DFT results

CdTiO3 (Pnma) / GW (G₀W₀@HSE06) / calculated Eg 3.83 eV; vs expt.: band gap 2.8 eV (powder, diffuse reflectance)
monoclinic ordered LaTa0.5Nb0.5O4 (C2), +1.6% biaxial strain in (100), no Poisson relaxation / evGW0@r2SCAN / calculated Eg 6.01 eV
orthorhombic Ag2CsI3 (Immm) / DFT-PBEsol / calculated Eg 1.46 eV
C6H28N6S6Ge2 (P-1), on the lattice of C6H28N6S6Sn2 / DD-r2SCANH / calculated Eg 5.09 eV
rhombohedral ordered Mg0.5Zn0.5S0.75Te0.25 (R3m), +1.5% biaxial strain in (0001), no Poisson relaxation / M05 / calculated Eg 2.19 eV
monoclinic RbC2N2Br (C2/m) / GW (G₀W₀@HSE06) / calculated Eg 8.58 eV
tetragonal ordered In0.25Ga0.5Al0.25As (P-42m) / DFT-HSE06 / calculated Eg 1.25 eV
tetragonal indium metal (I4/mmm) / PBEsol+D3 / calculated Eg 0.00 eV; vs expt.: band gap 0 eV (a metal, no gap)
orthorhombic Bi3SbS6 (Cmc2_1), (110) surface plane, 8.5-Å-thick slab / DFT-PBEsol / calculated Eg 0.78 eV
orthorhombic In4Cu2SbPS4 (C222) / DFT-HSE06 / calculated Eg 0.60 eV
Ba2OsH6 (Fm-3m) / DFT-HSE06 / calculated Eg 3.10 eV
cubic pyrochlore calcium pyrotantalate, -1% [110] uniaxial strain / DFT-HSE06 / calculated Eg 3.76 eV